DFT results

Task: estimate the r²SCAN+rVV10 result for CuInTeS (space group I212121).
Answer: volume 25.1 Å³ per atom

Task: estimate the r²SCAN result for La2Au3GaAl4 (space group P-4m2).
Answer: volume 20.6 Å³ per atom

Task: estimate the PBEsol+U result for Gd3GaO (space group Pm-3m) (-3.6% uniaxial strain along [001]) (remark: not the ground state).
Answer: volume 20.7 Å³ per atom

Task: estimate the r²SCAN result for ZrNb2Mn3 (space group P4/mmm).
Answer: volume 16.6 Å³ per atom

Task: estimate the r²SCAN result for CuNa₄O₂RbSe (space group P4/mmm).
Answer: volume 21.8 Å³ per atom

Q: What does HSE06 give for CeO₄Sn (space group P4/mmm) ((1,1) superlattice)?
A: The volume is 12.0 Å³ per atom.

Q: What does r²SCAN give for Ge₂N₂O (space group Pnma)?
A: The volume is 13.3 Å³ per atom.
In experiments on Ge2N2O (Cmc21), the volume is 13.68 Å³/atom (diffraction).

Task: estimate the r²SCAN result for CeCuIn (space group P6̄2m).
Answer: volume 22.6 Å³ per atom

Q: What does PBEsol give for F₂SeTeY₂ (space group C2/m)?
A: The volume is 22.1 Å³ per atom.

Q: What does PBEsol+D3(BJ) give for AgAlSe₂ (space group P3m1)?
A: The volume is 20.2 Å³ per atom.
When AgAlSe2 (I-42d) is measured, the volume is 23.83 Å³/atom (diffraction).

Q: What does r²SCAN+rVV10 give for EuSe₄Y₂ (space group Pnma)?
A: The volume is 26.9 Å³ per atom.

Q: What does PBEsol give for BaClH₃Sr (space group C2/m)?
A: The volume is 17.9 Å³ per atom.